First-principles data

LiRb3Si4 [No. 62] by HSE => calculated minimum direct band gap 1.96 eV, calculated band gap in the presence of spin-orbit coupling 1.96 eV
pyrochlore La2Hf2O7 [Fd-3m] by HSE => calculated minimum direct band gap 5.98 eV, calculated band gap in the presence of spin-orbit coupling 5.90 eV [observed: La2Hf2O7 (Fd-3m): band gap = 5.6 eV (film, photoconductivity)]
LaO6SbSn [No. 149] by HSE => calculated minimum direct band gap 5.25 eV, calculated band gap in the presence of spin-orbit coupling 5.11 eV, ρ_calc 6.16 g/cm3, E_hull (compound itself excluded from the hull) -14 meV/atom
C16H14O2S [No. 2] by r2SCAN+rVV10 => calculated minimum direct band gap 1.77 eV
CuIrS2 [No. 11] by HSE => calculated minimum direct band gap 2.16 eV, calculated band gap in the presence of spin-orbit coupling 1.95 eV, calculated lowest direct energy gap with spin–orbit effects 2.16 eV
KRbTe [No. 216] by HSE => calculated minimum direct band gap 2.98 eV, calculated band gap in the presence of spin-orbit coupling 2.63 eV, calculated lowest direct energy gap with spin–orbit effects 2.76 eV
BiCsMg4Sb2 [No. 123] by HSE => calculated minimum direct band gap 1.57 eV, calculated band gap in the presence of spin-orbit coupling 0.88 eV, calculated lowest direct energy gap with spin–orbit effects 1.25 eV
CuF6Mo [No. 139] by HSE => calculated minimum direct band gap 2.38 eV
cubic antiperovskite AuK3O by r²SCAN => calculated minimum direct band gap 0.77 eV
Br2IK3 [No. 164] by HSE => calculated minimum direct band gap 4.85 eV, calculated band gap in the presence of spin-orbit coupling 4.51 eV, calculated lowest direct energy gap with spin–orbit effects 4.51 eV
AmCs2F6Rb [No. 166] by r²SCAN => calculated minimum direct band gap 0.94 eV, calculated band gap in the presence of spin-orbit coupling 0.67 eV
α-GaPO4 [P3121] by HSE => calculated minimum direct band gap 6.77 eV, ρ_calc 3.42 g/cm3, E_hull (compound itself excluded from the hull) 7 meV/atom [observed: band gap = 7.1 eV, density = 3.57 g/cm³ (α-quartz homeotype, single crystal, 298 K)]